When Pt3Zn2Te (space group I4/mmm) is calculated with r²SCAN+rVV10, the bulk modulus is 94 GPa. We ran r²SCAN+rVV10 on ZnGa₂Te₂Se₂ (space group No. 1) and found that its bulk modulus is 42 GPa. When ScZr₄In₅ (space group No. 123) is calculated with r2SCAN, the bulk modulus is 94 GPa. When Sc₄Pt₂AgZn (space group No. 166) is calculated with r2SCAN, the bulk modulus is 118 GPa. We ran r2SCAN on K₂SiN₂ (space group No. 72) and found that its bulk modulus is 46 GPa. We ran r²SCANh on wolframite InTaO4 (space group P2/c) and found that its bulk modulus is 197 GPa. Experimentally, InTaO4 (P2/c) has a bulk modulus of 179 GPa (wolframite). When Co₄Ag₂AlSn (space group No. 123) (superlattice, 1/1 stacking) is calculated with PBEsol, the bulk modulus is 160 GPa. When ScI3 (space group R-3) is calculated with r²SCAN+rVV10, the bulk modulus is 14 GPa. We ran r2SCAN on PdTe₂ (space group No. 205) and found that its bulk modulus is 77 GPa. When PdTe2 (trigonal CdI2 type, P-3m1) is measured, the bulk modulus is 102 GPa (high-pressure X-ray diffraction). When olivine LiFeAsO4 (space group Pnma) is calculated with r²SCAN+U, the bulk modulus is 90 GPa. We ran r2SCAN on V₃Co₃Ga₂ (space group No. 224) and found that its bulk modulus is 193 GPa. When Na₂ZnB₆O₁₁ (space group No. 15) is calculated with r2SCAN, the bulk modulus is 61 GPa. When LiSbF6 (space group R-3) is calculated with r2SCAN, the bulk modulus is 19 GPa. When C15H8BrNS2 (space group P-1) is calculated with r²SCAN+rVV10, the bulk modulus is 12 GPa. We ran r²SCAN+rVV10 on AgZnGaTe₃ (space group No. 8) and found that its bulk modulus is 50 GPa. We ran r²SCAN+rVV10 on C₇H₇ClO₄ (space group No. 2) and found that its bulk modulus is 15 GPa.